First-principles data

Bi2NbO5 (space group Immm)
functional: r2SCAN+rVV10
enthalpy of formation: -1.84 eV/atom

ordered BeZn0.5Cd0.5Si2P4 (space group C2)
functional: hybrid DFT (HSE06)
remark: doubtful: it includes the strain energy of another functional's geometry
enthalpy of formation: -0.25 eV/atom

Rh6Ir2Zn (space group C2/m)
functional: DFT (r2SCAN)
enthalpy of formation: -0.06 eV/atom

CaIn2GeO6 (space group R3), R3 order with 60% unlike pairs
functional: MACE-MPA-0 (machine-learned potential)
enthalpy of formation: -1.98 eV/atom

Mg4VO5 (space group R-3m)
functional: r2SCANh
enthalpy of formation: -2.90 eV/atom

Fr2CrSe2 (space group Ibam)
functional: r2SCAN+rVV10
enthalpy of formation: -1.05 eV/atom

CsLiHgCl4 (space group P21/m)
functional: r2SCAN+rVV10
enthalpy of formation: -1.62 eV/atom

Zn2CoTeO6 (space group C2/c)
functional: r2SCAN+U
enthalpy of formation: -1.49 eV/atom

Al5N2PAs2 (space group R3m)
functional: DFT (r2SCAN)
enthalpy of formation: -0.65 eV/atom

Mo6AgC (space group Amm2)
functional: DFT (r2SCAN)
enthalpy of formation: 0.05 eV/atom

LaCu2InO5 (space group P1)
functional: DFT (r2SCAN)
enthalpy of formation: -1.85 eV/atom

Ga(HF2)F2 (space group P21/m)
functional: r2SCAN+rVV10
enthalpy of formation: -2.47 eV/atom

Hg3Cd3Sb2Br6 (space group P-3m1)
functional: r2SCAN+rVV10
enthalpy of formation: -0.63 eV/atom

rock salt zinc telluride
functional: RPA@r2SCAN
enthalpy of formation: -0.28 eV/atom
lab value: ZnTe (F-43m): formation enthalpy -119 kJ/mol (at 298 K)

NiMoAs2 (space group P63/mmc)
functional: DFT (LDA)
remark: doubtful: it includes the strain energy of another functional's geometry
enthalpy of formation: -0.34 eV/atom

Ca2Sb2O2Se3 (space group C2/m)
functional: DFT (r2SCAN)
enthalpy of formation: -1.64 eV/atom

β-potassium borohydride
functional: RPBE
enthalpy of formation: -0.37 eV/atom
lab value: KBH4 (Fm-3m): formation enthalpy -227.4 kJ/mol (298 K)

BaNiGa (space group P63/mmc)
functional: r2SCAN+rVV10
enthalpy of formation: -0.22 eV/atom

La2SiP (space group Cmcm)
functional: DFT (r2SCAN)
enthalpy of formation: -1.30 eV/atom

C18H15F4IrNO (space group P-1)
functional: r2SCAN+rVV10
enthalpy of formation: -0.25 eV/atom

ordered SrIn0.5Ga1.5 (space group Fmmm)
functional: DFT (r2SCAN)
enthalpy of formation: -0.57 eV/atom

HoCoSn (space group Pnma)
functional: DFT (r2SCAN)
enthalpy of formation: -0.51 eV/atom

HfIrAl (space group Pnma)
functional: DFT (r2SCAN)
enthalpy of formation: -1.02 eV/atom

LiSi2N3 (space group Cmc21)
functional: r2SCAN+rVV10
enthalpy of formation: -1.37 eV/atom